DFT results

Within GGA-PBE, MgAl₂B₆ [P6/mmm] (no spin) is found to have a bulk modulus K of 179 GPa.
Within GLLB-SC, ScAlN₂ [P4̄m2] is found to have an orientationally averaged effective hole mass (harmonic average) of 2.305 m₀.
Within Boltzmann equation in PET-MAD, on a structure that the potential relaxed and DFT didn't, PtHfSe₂S₂ [R3̄m] (temperature: 300) is found to have an orientationally averaged κph at T = 300 K from the BTE with MLIP force constants of 18.93 W m⁻¹ K⁻¹, a κL,avg (300 K, isotopically pure, BTE, MLIP) of 19.41 W m⁻¹ K⁻¹, an avg. phonon linewidth/frequency (300 K, BTE, ML potential) of 1.4 %, a relative coherence contribution to the lattice thermal conductivity at 300 K (BTE, machine-learned potential) of 0.0 %, a Γ_4ph/Γ_total of heat-carrying modes (300 K, BTE, ML potential) of 11 % and a Λ at κ_cum/κL = 0.5 (MLP-based phonon BTE, 300 K) of 83.0 nm.
NaPt4As2 [Cmmm] was studied in r²SCAN, where its ΔHf equals -0.4 eV per atom.
Within r²SCAN, CaRh₂P₂ [I4/mmm] is found to have a hyperbolic bandwidth of 0.00 eV, a metric chroma (C*) of 7, a CIELAB L* of 75, a red–green coordinate a* of 2, a CIE b* of 7 and a lowest plasma energy Ep over electric-field directions of 2.45 eV.
Within r²SCAN+U, NiCoAlO₄ [P2/c] is found to have a largest atomic magnetic moment of 1.68 μ_B, a spontaneous magnetization of 0.00 T and an E(lowest non-FM order) − E(FM) of -5 meV per magnetic atom.
Within PET-MAD-S 1.6 (machine-learned potential), K₂CaMgF₆ [Fm3̄m] is found to have a bulk modulus K of 64 GPa.
KScSe2 [R-3m] was studied in r²SCAN+rVV10, with polar phonons by Feynman's polaron, where its Fröhlich polaron mass for holes equals 0.753 m₀.
Li₇PH₄ [I4/mmm] was studied in r²SCAN, where its mean atomic volume equals 10 Å³ per atom.
Within HSE, CaBiO₂I [Amm2] is found to have a computed minimum direct energy gap of 3.16 eV.
BaCoFe6O11 [R-3m] was studied in r²SCAN+U, where its ΔHf equals -1.8 eV per atom.
AgRh [P4/mmm] was studied in GGA-PBEsol (remark: doubtful: the cell and its end members may not have kept one structure), where its mixing energy relative to Rh and Ag in the Fm3̄m structure equals 356.8 meV atom⁻¹.
Within WC, ScZn2 [I41/amd] is found to have a computed energy band gap of 0.0 eV.
Al₃In [I4/mmm] was studied in PET-MAD-S 1.6 (machine-learned potential), where its mixing energy relative to In and Al in the I4/mmm structure equals 142.1 meV atom⁻¹.
Within GGA-PBEsol, TiSiC₂ [P3m1] (+2% uniaxial strain along [0001]) is found to have a lowest optical phonon frequency at Γ (imaginary shown as negative) of 192.9 cm^-1, a direction-averaged lattice contribution to the thermal conductivity at 300 K of 88.50 W m⁻¹ K⁻¹, a κph(300 K) perpendicular to the c axis of 104.5 W m⁻¹ K⁻¹, a κL along the c axis at 300 K of 56.48 W m⁻¹ K⁻¹ and a direction-averaged lattice contribution to the thermal conductivity at 300 K with every element isotopically pure of 95.34 W m⁻¹ K⁻¹.
Within r²SCAN, GaPO₄ [Imma] is found to have a high-frequency relative permittivity of 2.78, a minimum optical vibrational frequency of 85 cm^-1, a maximum phonon frequency ω_max at Γ (with NAC) of 1289 cm^-1 and a polar coupling factor 1/ε(∞) − 1/ε(0) of 0.214. In the lab, GaPO4 (P3121) shows an electronic permittivity of 2.57 (optical).
MgZnS2 [I-42d] was studied in HSE, where its mean atomic volume equals 21 Å³ per atom.
K₂MnF₅ [C2/m] was studied in r²SCAN+U+rVV10, where its calculated density equals 2.69 g/cm³ and its energy relative to competing phases equals 71 meV atom⁻¹. In the lab, K2MnF5 (phase not stated) shows a density of 2.985 g/cm³ (298 K).
Within GGA-PBE, the fluorite-type AuGa₂ (111) surface is found to have an E_surf of 0.6 J/m².
Within r²SCAN+rVV10, CoCl₂ [Pbca] is found to have a calculated density of 4.16 g/cm³ and an energy of cohesion of 3.29 eV per atom. Measurements on CoCl2 (R-3m) find a density of 3.356 g/cm³ (given as specific gravity) and a cohesive energy of 3.47 eV per atom.
the B(CH3)(SCH3)2 precursor at a process temperature of 350 °C was studied in B3LYP-D3(BJ) saddle energies with OrbMol vibrations in transition-state theory and a hole-coating simulation, where its log10 of the saturation exposure for the hole, in Pa·s equals 6.65.
Within PET-OMat-S+D3(BJ) (machine-learned potential), a 2D form of W₃MoS₆Se₂ [Cm] (2 layers) is found to have an energy of cleavage of 0.5 J/m².
Hg₆Sb₂OF₁₂ [P1] was studied in an independent-particle absorption spectrum (r²SCAN, shifted to HSE06's gap), where its birefringence at 589 nm equals 0.307, its index of refraction n for 589 nm light equals 1.94 and its computed absorption onset relative to the band gap equals 0.15 eV.
Within r²SCAN, KPtTaTe3 [Cmcm] is found to have a calculated density of 7.90 g/cm³, an energy of cohesion of 4.08 eV per atom and a density of states at the Fermi energy of 0.20 per eV per atom.